compound & symmetry & case & functional & remark & result & experiment \\
\hline
rocksalt LiH & - & - & HSE06+D3 & of the electrons alone, at long wavelengths & RI 2.03; birefringence magnitude 0.000 & refractive index = 1.9847 (at 589.2 nm, 298 K, prism refraction) \\
Ti2Cu3 on Si(110) & - & - & DFT-r2SCAN & - & interface energy E$_{int}$ -0.14 J/m2 & - \\
Ca$_4$Al$_6$WO$_{16}$ & I$\bar{4}$, #82 & - & DFT-r2SCAN & - & powder d$_{eff}$ 0.46 pm/V; maximum SHG coefficient d for parallel pump and harmonic polarizations 0.62 pm/V; Miller δ 0.106 pm/V & - \\
SnC & P63mc & - & DFT-PBEsol & doubtful & static ε$_r$ 13.9 & - \\
Fe0.25Al0.75Pt3 & Pm-3m & random alloy & DFT-r2SCAN & - & E$_{mix}$ 1.8 meV atom⁻¹; symmetric Margules parameter W 0.037 eV per shared site; density 17.49 g cm⁻³; relative excess volume V^E/V$_{Vegard}$ 0.1 % & - \\
LiBiBr$_4$ & C2/m, #12 & - & r2SCAN+rVV10 & - & convex hull distance ΔE$_{hull}$ 17 meV atom⁻¹; atomisation energy per atom 2.79 eV atom⁻¹; density 4.96 g cm⁻³; E$_{form}$ (SOC) -1.042 eV atom⁻¹ & - \\
Ta$_3$GeC & Cmcm, #63 & - & DFT-PBEsol & - & V/N 14.3 Å³ per atom & - \\
MgPdTeO$_6$ & Pnc2, #30 & - & DD-RSH-CAM with spin-orbit coupling & - & calculated excess of the smallest direct bandgap over the fundamental bandgap at the DD-RSH-CAM level 0.02 eV & - \\
pyrochlore-type PbTcO$_3$ & - & - & DFT-r2SCAN & - & vibrational free energy F$_{vib}$ at T = 50 K 56 meV atom⁻¹; vibrational free energy F$_{vib}$ at T = 100 K 52 meV atom⁻¹; vibrational free energy F$_{vib}$ at T = 200 K 39 meV atom⁻¹; vibrational free energy F$_{vib}$ at T = 298 K 17 meV atom⁻¹; vibrational free energy F$_{vib}$ at T = 600 K -89 meV atom⁻¹; vibrational free energy F$_{vib}$ at T = 1000 K -285 meV atom⁻¹ & - \\
InBiS$_2$ & C2/m, #12 & - & TM & - & electronic DOS in a window of about ±0.4 eV centered on the Fermi energy 0.139 states/eV per atom & - \\
YHfN$_2$ & R$\bar{3}$m, #166 & - & DFT-r2SCAN & - & N_4d(E$_F$) of Y in states/(eV·Y atom) 0.32; N_5d(E$_F$) of Hf in states/(eV·Hf atom) 0.35; N_2p(E$_F$) of N in states/(eV·N atom) 0.073 & - \\
Sr$_2$NiZn$_3$ & Pmm2, #25 & - & DFT-r2SCAN & - & bulk modulus B 44 GPa & - \\